Calculations on Zn3Sb2 in C2/m (-2.4% biaxial strain in the (010) plane) with PET-MAD-S 1.6 (machine-learned potential) yield a cell volume per atom of 24 Å^3/atom.

With r²SCAN, we obtain for Sc5Pt6Al in Immm a cell volume per atom of 17 Å^3/atom.

With r²SCAN, we obtain for BaPd2Zn in R-3m a cell volume per atom of 23 Å^3/atom.

With HSE, we obtain for CaBr2 in Pnma a cell volume per atom of 35 Å^3/atom. When CaBr2 (Pnnm) is measured, the volume is 32.74 Å³/atom (diffraction).

With HSE06+D3, we obtain for C7H8O2Te in P-1 (+0.75% [010] uniaxial strain) a cell volume per atom of 11 Å^3/atom.

Calculations on MnNi7 in Fm-3m (at 16 GPa) with r²SCAN yield a cell volume per atom of 10 Å^3/atom.

Calculations on SiH4 in I-43m with r2SCAN+D3(BJ) (remark: doubtful: two programs disagree under rVV10) yield a cell volume per atom of 13 Å^3/atom.

With r²SCAN, we obtain for Gd4C2Cl3 in Pnma a cell volume per atom of 22 Å^3/atom.

With SevenNet-l3i5 (machine-learned potential), we obtain for K3BiF6 in R3 a cell volume per atom of 21 Å^3/atom.

With r²SCAN, we obtain for Rh2ZrGa in Fm-3m a cell volume per atom of 16 Å^3/atom.

Calculations on HfVN2 in I4_1/amd with SOGGA (remark: not the ground state) yield a cell volume per atom of 10 Å^3/atom.

With r2SCAN+rVV10, we obtain for K2SrMgBi2 in Pmc2_1 a cell volume per atom of 35 Å^3/atom.

With r2SCAN+U, we obtain for K2NaPu3O12 in R-3m a cell volume per atom of 16 Å^3/atom.

With Hartree-Fock+SOC, we obtain for KIrO2 in P-3m1 a cell volume per atom of 14 Å^3/atom.

With SevenNet-0 (machine-learned potential), we obtain for PdRuF6 in P-3 a cell volume per atom of 14 Å^3/atom.

Calculations on Mn8Co in I4/mmm with r²SCAN yield a cell volume per atom of 14 Å^3/atom.

Calculations on ordered MgHf0.5Ti0.5O3 in R3 (+0.75% [0001] uniaxial strain) with r2SCAN-L yield a cell volume per atom of 11 Å^3/atom.

With r²SCAN, we obtain for Ca9As3N2 in P-3m1 a cell volume per atom of 23 Å^3/atom.

With PBE0, we obtain for Pb8SnGe7F48 in P-1 a cell volume per atom of 16 Å^3/atom.

Calculations on BaTiOF4 in Pbcm with r²SCAN yield a cell volume per atom of 14 Å^3/atom. Measurements on BaTiOF4 (Pbcm) find a volume of 14.02 Å³/atom (diffraction).

Calculations on Nb2Co12P7 in P-6 with r²SCAN yield a cell volume per atom of 11 Å^3/atom.

Calculations on ordered BaSe0.75Te0.25 in Pmmm with r²SCAN yield a cell volume per atom of 39 Å^3/atom.

Calculations on SrHfO3 in R-3 with GGA-PBEsol yield a cell volume per atom of 15 Å^3/atom.

Calculations on Rb4Pa3USe8 in R-3m with r2SCAN+rVV10 yield a cell volume per atom of 31 Å^3/atom.